Computed values

formula; symmetry; case; theory; remark; result; experiment
Na4OBr2; I4/mmm, tetragonal; -; r2SCAN; -; "centroid of the Na-projected phonon DOS 168 cm⁻¹; centroid of the O-projected phonon DOS 346 cm⁻¹; centroid of the Br-projected phonon DOS 76 cm⁻¹"; -
LiErO2; P21/c; -; r2SCAN; -; "⟨q_Bader⟩(Li) 0.89 e; ⟨q_Bader⟩(Er) 2.14 e; ⟨q_Bader⟩(O) -1.52 e"; -
Ti6SiC4; Cmcm, orthorhombic; -; r2SCAN; -; "absorptive part of the interband relative permittivity at 0.5 eV 38; absorptive part of the interband relative permittivity at 0.75 eV 33; absorptive part of the interband relative permittivity at 1 eV 25; absorptive part of the interband relative permittivity at 1.25 eV 21; absorptive part of the interband relative permittivity at 1.5 eV 18; absorptive part of the interband relative permittivity at 2 eV 22"; -
HgGdRbSe3; Cmcm, orthorhombic; -; r²SCAN+rVV10; -; "energy above hull (E_hull) 4 meV/atom; crystal binding energy relative to isolated atoms 3.75 eV atom⁻¹; mass density 6.37 g/cm³; energy of formation including the spin-orbit interaction -1.427 eV atom⁻¹"; -
Zn3Ag2Sr; P6/mmm, hexagonal; -; r2SCAN; -; "absorptive part of the interband relative permittivity at 3 eV 6.1; absorptive part of the interband relative permittivity at 5 eV 5.3"; -
magnesium indium telluride (MgIn2Te4); I-4, tetragonal; at 600 K; r²SCAN+rVV10; -; "frequency at 50% cumulative lattice thermal conductivity 26 cm⁻¹; frequency at 90% cumulative lattice thermal conductivity 52 cm⁻¹"; -
GaCaTlO4; Cmcm, orthorhombic; -; HSE06; -; "theoretical direct band gap 2.21 eV; theoretical band gap with SOC 2.24 eV; theoretical direct band gap with SOC 2.24 eV"; -
YNiIn; Pnma; -; r2SCAN; -; "absorptive part of the interband relative permittivity at 0.5 eV 58; absorptive part of the interband relative permittivity at 0.75 eV 51; absorptive part of the interband relative permittivity at 1 eV 37; absorptive part of the interband relative permittivity at 1.25 eV 29; absorptive part of the interband relative permittivity at 1.5 eV 20; absorptive part of the interband relative permittivity at 2 eV 20"; -
Al5RhTi; P4/mmm, tetragonal; neutral Al vacancy (12-fold site), 28-atom cell, from the pure elements; rVV10; doubtful: it includes the strain energy of another functional's geometry; defect formation enthalpy ΔHf 1.5 eV; -
Ni4MoV; Pmmn, orthorhombic; 2 + 2 superlattice; LDA; -; N(E) within ~0.4 eV of EF 0.788 states/eV per atom; -
Os2HoSi2; I4/mmm, tetragonal; -; r2SCAN; -; mean atomic volume 17 Å³ per atom; volume 16.45 Å³/atom (diffraction)
Sr3CuSb2O9; C2/m; -; r²SCAN+U; -; mean atomic volume 13 Å³ per atom; -